marcasite-type RuTe2 (Pnnm, #58)
functional: r²SCAN + SOC
remark: The undoped crystal's own electrons and holes change the coefficient by 10 μV/K or more up to 10¹⁸ per cm³ at 600 K and up to 10¹⁹ at 900 K, and the second set's often at heavier doping and lower temperature too. Those values hang on the gap, and on giving electrons and holes the same relaxation time. r2SCAN usually makes a gap too narrow. HSE06 gives these bands a gap of 0.97 eV
intrinsic σ/τ along the a axis at 300 K: 0.00032 ×10¹⁸ per Ω m s
intrinsic σ/τ along the a axis at 600 K: 0.083 ×10¹⁸ per Ω m s
intrinsic σ/τ along the a axis at 900 K: 0.71 ×10¹⁸ per Ω m s
relaxation-time-normalized electrical conductivity of the undoped crystal parallel to the b axis at 300 K: 0.00020 ×10¹⁸ per Ω m s
relaxation-time-normalized electrical conductivity of the undoped crystal parallel to the b axis at 600 K: 0.055 ×10¹⁸ per Ω m s
relaxation-time-normalized electrical conductivity of the undoped crystal parallel to the b axis at 900 K: 0.51 ×10¹⁸ per Ω m s

YMgAuGa (F-43m)
functional: r²SCAN
imaginary part of the interband dielectric function at 3 eV: 11
imaginary part of the interband dielectric function at 5 eV: 4.6

Ca3CoScO6 (R-3c)
functional: HSE
computed E_gap: 4.64 eV

SrCdB2O5 (C2/c, #15)
functional: r²SCAN
maximum phonon frequency: 1453 cm⁻¹
frequency of the uppermost LO branch as q → 0: 1441 cm⁻¹
average phonon frequency ⟨ω⟩: 498 cm⁻¹
Debye characteristic temperature from the first moment of the phonon spectrum: 955 K
maximum phonon gap width Δω_max: 162 cm⁻¹
phonon zero-point energy EZP: 92.6 meV atom⁻¹

Ti2Au2AlTl (P-4m2, #115)
functional: MS1
ΔEf: -0.42 eV per atom

RaTaNbSe4 (Pm, #6)
functional: HSE
total magnetic moment per atom: 0.00 μB/atom

Er2V2O7 (Fd-3m, #227)
functional: r²SCAN+U
total magnetic moment without the 4f contribution: 2 μB per formula unit
magnetic polarization J with 4f moments omitted: 0.19 T

(100) low-temperature monoclinic BaBiO3 surface (P2_1/c, #14)
functional: r²SCAN
surface energy γ: 0.70 J/m^2

MgSn2Bi2 (Cmc2_1, #36), with the lattice vectors of MgSn2Sb2
functional: GGA-PBEsol
nearest-neighbor distance averaged over all atoms: 3.074 Å
mean first-shell distance at the Bi site: 3.173 Å

NiNb2Te2O10 (P-1, #2)
functional: r²SCAN+U
average volume per atom: 12.7 Å^3/atom

CsRb2BiF6 (R3, #146), -0.5% biaxial strain parallel to (0001)
functional: r²SCAN
total (electronic + ionic) dielectric constant: 6.3

Mg2TiRh4In (P4/mmm, #123)
functional: r²SCAN
principal EFG component Vzz at the Ti site: -0.04 ×10²¹ V/m²
ηQ(Ti): 0.00
abs(CQ) for Ti: 0.265 MHz
Ti NQR frequency ν_NQR (highest line): 0.057 MHz
principal EFG component Vzz at the Rh site: -3.25 ×10²¹ V/m²
ηQ(Rh): 0.69

NiRh2Sn4 (C2/m, #12)
functional: r²SCAN
ε1 at 633 nm: -0.55
imaginary part of the dielectric function at 633 nm: 19

HfMn4P2 (P4_2/mnm, #136)
functional: r²SCAN + SOC
Hf orbital moment for magnetization along the c axis: -0.002 μB
local orbital moment on Hf for spin quantisation along the a axis: -0.005 μB

α-V2O5 (Pmmn)
functional: r²SCAN+rVV10
αa (300 K): -0.7 ×10⁻⁶ K⁻¹
αb (300 K): -4.4 ×10⁻⁶ K⁻¹
linear thermal expansion coefficient along the c axis at 300 K: 43.0 ×10⁻⁶ K⁻¹
experiment: linear thermal expansion coefficient = 17.2 10⁻⁶/K (303 to 902 K, X-ray powder diffraction), linear thermal expansion coefficient = 35.2 10⁻⁶/K (along c, 303 to 902 K, X-ray powder diffraction)

δ′-SrSiO3 (P2_1/c, #14), Mn(Si) defect
functional: r²SCAN, against HSE06's band edges
donor ionization energy: 4.50 eV
acceptor transition level relative to the valence band maximum: 3.12 eV
deepest defect level measured from the nearest band edge: 3.12 eV

KNaFeO3 (C2/c, #15)
functional: r²SCAN+U
electron effective mass along a direction 2° from the reciprocal axis c*: 1.4 m0
conduction-band effective mass at 2° from the a axis: 3.3 m0

BaCuPaSe4 (P2_1/m, #11)
functional: r²SCAN+rVV10
distance to the convex hull: 10 meV atom⁻¹
cohesive energy Ec: 4.94 eV per atom
mass density: 6.92 g/cm³
ΔHf (incl. SOC): -1.520 eV per atom

Ca3Mn2O7 (I4/mmm)
functional: r²SCAN+rVV10
remark: not the ground state
largest local spin magnetic moment μ_spin: 2.679 μB

TiNiPdPt (I-4m2, #119)
functional: r²SCAN
bare conduction-electron plasma energy Ep: 3.81 eV
smallest eigenvalue of the unscreened plasma frequency tensor: 3.56 eV
lowest plasmon excitation energy: 22.60 eV
absorptance averaged over the solar spectrum in the opaque limit: 41 %
T_lum (film thickness 10 nm): 9 %
hyperbolic spectral bandwidth Δ(ħω): 0.00 eV

Sr2Ni2Ag (Immm, #71)
functional: r²SCAN
C44: 21.7 GPa
C55: 21.7 GPa
C66: 37.5 GPa

RbFeP2O7 (P2_1/c, #14)
functional: r²SCAN+U
B/G ratio: 1.53
longitudinal sound velocity: 5.70 km/s
shear sound velocity: 3.37 km/s
average sound velocity: 3.73 km/s
θ_Debye: 464 K
minimum lattice thermal conductivity κ_min: 1.2 W m-1 K-1

BaPbF2Br2 (P4mm, #99)
functional: MS1
ΔEf: -2.43 eV per atom

Ruddlesden-Popper Ba2ZrO4 (I4/mmm), Zr on Ba's site
functional: DD-RSH-CAM
remark: further charges may be stable
(+/2+) charge transition level above the VBM: 4.98 eV
(+/2+) charge transition level below the CBM: 0.96 eV
(0/+) charge transition level above the VBM: 5.32 eV
donor ionization energy (0/+): 0.61 eV